Computed values

Experiment gives Bi2Se3 (R-3m) a formation enthalpy of -33.45 kcal/mol (298 K, thermochemical measurement). With r²SCAN, we obtain for Bi<sub>2</sub>Se<sub>3</sub> (space group Pnnm) a formation energy per atom of -0.43 eV atom⁻¹.

With r²SCAN+rVV10, we obtain for Ba<sub>2</sub>(O<sub>2</sub>)F<sub>2</sub> (space group C2/m) a formation energy per atom of -3.18 eV atom⁻¹.

Calculations on CdBi<sub>2</sub>O<sub>6</sub> (space group P-31m) with r²SCAN (remark: doubtful: it includes the strain energy of another functional's geometry) yield a formation energy per atom of -0.99 eV atom⁻¹.

With r²SCAN, we obtain for CeReC2 (space group Pnma) a formation energy per atom of -0.23 eV atom⁻¹.

With LDA, we obtain for an atomically thin sheet of WMoO<sub>6</sub> (space group Pm) (number of layers: 1) (remark: doubtful: it includes the strain energy of another functional's geometry) a formation energy per atom of -2.28 eV atom⁻¹.

Calculations on AlGa3N4 (space group P-43m) with PET-OMat-S (machine-learned potential) yield a formation energy per atom of -0.75 eV atom⁻¹.

With r²SCAN, we obtain for TlTcO<sub>4</sub> (space group I4<sub>1</sub>/amd) a formation energy per atom of -1.44 eV atom⁻¹.

Calculations on CaNi3Ge2 (space group P6/mmm) with r²SCAN yield a formation energy per atom of -0.44 eV atom⁻¹.

Calculations on X1-Gd<sub>2</sub>SiO<sub>5</sub> with r²SCAN yield a formation energy per atom of -3.57 eV atom⁻¹.

Measurements on LiF (cubic, Fm-3m) find a formation enthalpy of -612.1 kJ/mol (298 K). Calculations on LiF (space group P6<sub>3</sub>/mmc) with r²SCAN+rVV10 yield a formation energy per atom of -3.17 eV atom⁻¹.

In the lab, MgO2H2 (P-3m1) shows a formation enthalpy of -924.3 kJ/mol, or -1.916 eV per atom (at 298 K). Calculations on MgO2H2 (space group I41/amd) with vdW-DF-cx yield a formation energy per atom of -1.64 eV atom⁻¹.

In experiments on ScNi (phase not stated), the formation enthalpy is -89.3 kJ/mol, or -0.463 eV/atom (298 K, high temperature calorimetry). Calculations on ScNi (space group Pnma) with r²SCAN yield a formation energy per atom of -0.45 eV atom⁻¹.